LiMg (P4/mmm, No. 123), (1+1) SL / LDA (VWN) / DOS near EF (about ±0.4 eV) 0.413 states/eV per atom / polarization-averaged intraband plasma energy 6.977 eV / intraband plasma frequency ωp (E ∥ ab) 6.958 eV / c-axis Drude plasma frequency 7.016 eV / direction-averaged ρλ 9.821 10⁻¹⁶ Ω m² / basal-plane ρλ 9.903 10⁻¹⁶ Ω m²
RuIr (P4/mmm, No. 123) / PBEsol / DOS near EF (about ±0.4 eV) 0.911 states/eV per atom / G_VRH 249.1 GPa / isotropic Young's modulus in the Voigt–Reuss–Hill (VRH) scheme 611.0 GPa / Γ-point frequency of the computational cell's topmost phonon branch 188.0 cm-1 / ΔE_mix vs. Fm-3m Ir and Fm-3m Ru -91.50 meV atom⁻¹ / Poisson's ratio from the Hill-averaged bulk and shear moduli 0.227
bcc Ag / LDA (remark: doubtful) / DOS near EF (about ±0.4 eV) 0.260 states/eV per atom
fcc Cu / PBE / DOS near EF (about ±0.4 eV) 0.336 states/eV per atom / G_VRH 49.86 GPa / isotropic Young's modulus in the Voigt–Reuss–Hill (VRH) scheme 133.5 GPa / C11 172.9 GPa / C12 120.9 GPa / C44 76.96 GPa [observed: shear modulus = 44.1 GPa (fcc, polycrystal, annealed bar), Young's modulus = 123 GPa (approximate value), C11 = 168.4 GPa (single crystal, 300 K), C12 = 123 GPa (fcc, single crystal, 298 K), C44 = 75.4 GPa (single crystal, 298 K, adiabatic)]
α-Sn (Fd-3m, No. 227), substitutional As, substituted fraction x = 1/32 / LDA (remark: doubtful) / DOS near EF (about ±0.4 eV) 0.124 states/eV per atom
TaTiAl2 (P4/mmm), 1 + 1 superlattice / PBE+SOC / DOS near EF (about ±0.4 eV) 0.679 states/eV per atom
HfZrTiN3 (P3m1, No. 156) / PBE / DOS near EF (about ±0.4 eV) 0.348 states/eV per atom
CoPtPdNi (Pmmm) / PBE / DOS near EF (about ±0.4 eV) 1.370 states/eV per atom / degree of spin polarisation around EF -64.03 % / largest single-site spin moment (m_max) 2.018 μB
fcc Al / r2SCAN / DOS near EF (about ±0.4 eV) 0.361 states/eV per atom / polarization-averaged intraband plasma energy 12.34 eV / direction-averaged ρλ 5.358 10⁻¹⁶ Ω m² [observed: plasma energy = 12.5 eV (Drude fit to optical data), product of resistivity and mean free path = 7.6 10⁻¹⁶ Ω m² (single crystal, by Fuchs' model, residual resistivity against thickness)]
In3Sn (I4/mmm, No. 139) / PBEsol (remark: doubtful: the k-mesh, or the interpolation on it, may be too coarse) / DOS near EF (about ±0.4 eV) 0.447 states/eV per atom
rock-salt TiC (Fm-3m, No. 225) / r2SCAN / DOS near EF (about ±0.4 eV) 0.136 states/eV per atom
VSnS3Se (P21/m) / PBE+D3(BJ) / DOS near EF (about ±0.4 eV) 0.568 states/eV per atom / degree of spin polarisation around EF 46.91 % / largest single-site spin moment (m_max) 0.833 μB
Hf2VB6 (R-3m) / PBE / DOS near EF (about ±0.4 eV) 0.253 states/eV per atom
KLaTiRuO6 (P4mm, No. 99), (1+1) SL / PBEsol / DOS near EF (about ±0.4 eV) 0.337 states/eV per atom
RhZn (Pm-3m, No. 221) / WC / DOS near EF (about ±0.4 eV) 0.914 states/eV per atom
Ru5Rh (Pmm2, No. 25), (001)-plane biaxial strain: -1% / PBE / DOS near EF (about ±0.4 eV) 0.894 states/eV per atom / elastic strain energy 5.736 meV atom⁻¹ / direction-averaged in-plane stress σip (positive for tension) -6.780 GPa
NbWSe4 (P-6m2, No. 187) / r2SCAN / DOS near EF (about ±0.4 eV) 0.381 states/eV per atom
Ta (Im-3m, No. 229) / LAK / DOS near EF (about ±0.4 eV) 1.171 states/eV per atom
TiMoSe2Te2 (P3m1, No. 156), neutral Se-on-Mo antisite, 24-atom host supercell / rev-vdW-DF2 / DOS near EF (about ±0.4 eV) 0.623 states/eV per atom
bcc V / PBE / DOS near EF (about ±0.4 eV) 1.634 states/eV per atom
pyrite-type SiP2 (Pa-3, No. 205) / RPBE / DOS near EF (about ±0.4 eV) 0.125 states/eV per atom
FeCo2PtNi4 (P-4m2, No. 115) / PBEsol / DOS near EF (about ±0.4 eV) 1.128 states/eV per atom / degree of spin polarisation around EF -52.51 % / largest single-site spin moment (m_max) 2.681 μB
PdNi2 (Immm), no spin / PBE (remark: doubtful) / DOS near EF (about ±0.4 eV) 2.068 states/eV per atom
Au2Bi (Fd-3m) / rSCAN / DOS near EF (about ±0.4 eV) 0.250 states/eV per atom
Ni3AgCu2Sn2 (Cmmm, No. 65), (100)-plane biaxial strain: +1.6% / revPBE / DOS near EF (about ±0.4 eV) 0.522 states/eV per atom
TiInN2 (P4/mmm) / PBE / DOS near EF (about ±0.4 eV) 0.431 states/eV per atom
TaMoN2 (P3m1, No. 156) / RPBE / DOS near EF (about ±0.4 eV) 0.370 states/eV per atom
ZrB2 (Cmmm, No. 65) / LDA / DOS near EF (about ±0.4 eV) 0.096 states/eV per atom
pyrite-type AuSb2, pressure: 4 GPa / PBEsol / DOS near EF (about ±0.4 eV) 0.392 states/eV per atom / G_VRH 31.65 GPa / isotropic Young's modulus in the Voigt–Reuss–Hill (VRH) scheme 86.47 GPa / C11 163.2 GPa / C12 79.74 GPa / C44 26.27 GPa
Lu2ZrB6 (R-3m, No. 166) / PBEsol / DOS near EF (about ±0.4 eV) 0.247 states/eV per atom / G_VRH 207.3 GPa / isotropic Young's modulus in the Voigt–Reuss–Hill (VRH) scheme 466.9 GPa / Γ-point frequency of the computational cell's topmost phonon branch 754.4 cm-1 / energy relative to the composition-weighted average of LuB2 and ZrB2 in their P6/mmm forms 0.962 meV atom⁻¹ / Poisson's ratio from the Hill-averaged bulk and shear moduli 0.126
ordered Hf0.5Ti0.5B2 (Pmmm, No. 47) / PBEsol / DOS near EF (about ±0.4 eV) 0.119 states/eV per atom / G_VRH 257.9 GPa / isotropic Young's modulus in the Voigt–Reuss–Hill (VRH) scheme 583.3 GPa / Γ-point frequency of the computational cell's topmost phonon branch 914.0 cm-1 / energy relative to the composition-weighted average of TiB2 and HfB2 in their P6/mmm forms 24.98 meV atom⁻¹ / Poisson's ratio from the Hill-averaged bulk and shear moduli 0.131
TaNb5C6 (P-62m) / r2SCAN / DOS near EF (about ±0.4 eV) 0.414 states/eV per atom